Simulation summary

compound & symmetry & method & result & experiment \\
\hline
Na₃Ba(O₂)₄ & I4/mmm & HSE06 & maximum absolute local magnetic moment on O (atomic-sphere integration) 0.26 μB & - \\
Cs₃RbCa₂F₉ & P3̄m1 & HSE06 & maximum absolute local magnetic moment on F (atomic-sphere integration) 0.16 μB & - \\
Ba2SrOsO6 & I4/m & HSE06 & maximum absolute local magnetic moment on Os (atomic-sphere integration) 0.90 μB; maximum absolute local magnetic moment on O (atomic-sphere integration) 0.12 μB & - \\
MgV3(P2O7)2 & P21/c & HSE06 & maximum absolute local magnetic moment on V (atomic-sphere integration) 2.23 μB & - \\
ordered W₀.₅Mo₀.₅F₃ & R3̄ & HSE06 & maximum absolute local magnetic moment on Mo (atomic-sphere integration) 1.73 μB; maximum absolute local magnetic moment on W (atomic-sphere integration) 1.50 μB & - \\
Rb2MnCl4 & I4/mmm & HSE06 & maximum absolute local magnetic moment on Mn (atomic-sphere integration) 4.46 μB & ordered moment 4.4 μB (tetragonal, for Mn, 4.2 K) \\
MgV₂O₄ & C2/c & HSE06 & maximum absolute local magnetic moment on V (atomic-sphere integration) 1.53 μB & MgV2O4 (tetragonally distorted spinel, I-4m2): ordered moment 0.47 μB (for V, neutron diffraction) \\
NaCeMoO₄ & Imma & HSE06 & maximum absolute local magnetic moment on Mo (atomic-sphere integration) 1.62 μB & - \\
NiGeF₆ & R3̄ & HSE06 & maximum absolute local magnetic moment on Ni (atomic-sphere integration) 1.78 μB & - \\
Sr₅RhCl₅ & C2/m & HSE06 & maximum absolute local magnetic moment on Rh (atomic-sphere integration) 0.21 μB & - \\
Fe(CO₃)₂ & P3̄ & HSE06 & maximum absolute local magnetic moment on Fe (atomic-sphere integration) 3.96 μB & - \\
Fr₂TlPdF₆ & Fm3̄m & HSE06 & maximum absolute local magnetic moment on Pd (atomic-sphere integration) 0.62 μB; maximum absolute local magnetic moment on F (atomic-sphere integration) 0.11 μB & - \\
HfTi₄Se₈ & R3̄m & HSE06 & maximum absolute local magnetic moment on Ti (atomic-sphere integration) 0.73 μB & - \\
TlCo2SbCl8 & C2/m & HSE06 & maximum absolute local magnetic moment on Co (atomic-sphere integration) 2.58 μB & - \\
Co₃Rh₄O₁₂ & Im3̄ & HSE06 & maximum absolute local magnetic moment on Co (atomic-sphere integration) 1.76 μB; maximum absolute local magnetic moment on Rh (atomic-sphere integration) 0.39 μB; maximum absolute local magnetic moment on O (atomic-sphere integration) 0.11 μB & - \\
Ba2Pt3RhO12 & R-3m & HSE06 & maximum absolute local magnetic moment on Rh (atomic-sphere integration) 0.84 μB; maximum absolute local magnetic moment on Pt (atomic-sphere integration) 0.30 μB; maximum absolute local magnetic moment on O (atomic-sphere integration) 0.22 μB & - \\
YBi₂O₄Se & P4/mmm & HSE06 & maximum absolute local magnetic moment on Se (atomic-sphere integration) 0.75 μB & - \\
VB₄O₇ & Cmcm & HSE06 & maximum absolute local magnetic moment on V (atomic-sphere integration) 2.26 μB & - \\
C₄H₈CuF₂N₂O₂ & P2₁/c & HSE06 & maximum absolute local magnetic moment on Cu (atomic-sphere integration) 0.81 μB & ordered moment 0.6 μB (for Cu, at 0.3 K, by neutron diffraction, on a deuterated crystal) \\
La2IBr2 & C2/m & HSE06 & maximum absolute local magnetic moment on La (atomic-sphere integration) 0.11 μB & - \\
SrLaVO4 & Cc & HSE06 & maximum absolute local magnetic moment on V (atomic-sphere integration) 1.44 μB & - \\
In₂CrWO₈ & Cmmm & HSE06 & maximum absolute local magnetic moment on Cr (atomic-sphere integration) 1.75 μB & - \\
Tl₃CuMn₂Cl₉ & C2/m & HSE06 & maximum absolute local magnetic moment on Mn (atomic-sphere integration) 4.39 μB; maximum absolute local magnetic moment on Cu (atomic-sphere integration) 0.61 μB & - \\
CaFe₂Br₈ & C2/m & HSE06 & maximum absolute local magnetic moment on Fe (atomic-sphere integration) 3.90 μB; maximum absolute local magnetic moment on Br (atomic-sphere integration) 0.18 μB & - \\
Rb₃VF₆ & C2/m & HSE06 & maximum absolute local magnetic moment on V (atomic-sphere integration) 1.55 μB & - \\
Na₃PdO₄ & P2/c & HSE06 & maximum absolute local magnetic moment on Pd (atomic-sphere integration) 0.28 μB; maximum absolute local magnetic moment on O (atomic-sphere integration) 0.28 μB & - \\
NiMn₃O₈ & R3̄m & HSE06 & maximum absolute local magnetic moment on Mn (atomic-sphere integration) 2.68 μB; maximum absolute local magnetic moment on Ni (atomic-sphere integration) 0.10 μB & - \\
potassium copper trifluoride (KCuF₃) & P4/mbm & HSE06 & maximum absolute local magnetic moment on Cu (atomic-sphere integration) 0.81 μB & ordered moment 0.46 μB (tetragonal polytype, P4/mbm, for Cu) \\
Ti₅V(PO₄)₆ & P1 & HSE06 & maximum absolute local magnetic moment on V (atomic-sphere integration) 1.51 μB; maximum absolute local magnetic moment on Ti (atomic-sphere integration) 0.98 μB & - \\
potassium tetrachlorocobaltate(II) (K₂CoCl₄) & P2₁/m & HSE06 & maximum absolute local magnetic moment on Co (atomic-sphere integration) 2.58 μB & - \\
GaCrIrO₆ & P4₂nm & HSE06 & maximum absolute local magnetic moment on Cr (atomic-sphere integration) 2.21 μB; maximum absolute local magnetic moment on Ir (atomic-sphere integration) 0.35 μB; maximum absolute local magnetic moment on O (atomic-sphere integration) 0.17 μB & - \\
Sr₂CoFeO₆ & I4/mmm & HSE06 & maximum absolute local magnetic moment on Fe (atomic-sphere integration) 3.25 μB; maximum absolute local magnetic moment on Co (atomic-sphere integration) 2.64 μB; maximum absolute local magnetic moment on O (atomic-sphere integration) 0.16 μB & - \\